Simulation summary

MACE-MPA-0 (machine-learned potential) gives CaAl2SnO6 in R3 a cell volume per atom of 10.7 Å3/atom.

PET-MAD-S 1.6+D3(BJ) (machine-learned potential) gives Ga4AlN5 in No. 160 a formation energy per atom of -0.91 eV per atom.

r²SCAN predicts that BaV4O9 in No. 59 has a cell volume per atom of 12.0 Å3/atom. As measured, BaV4O9 (P2/c) has a volume of 11.73 Å³/atom (250 K, diffraction).

HSE predicts that TlBa2NbO6 in I4/m has a calculated direct band gap of 3.76 eV, a calculated band gap in the presence of spin-orbit coupling of 3.52 eV and a calculated direct band gap with SOC of 3.78 eV.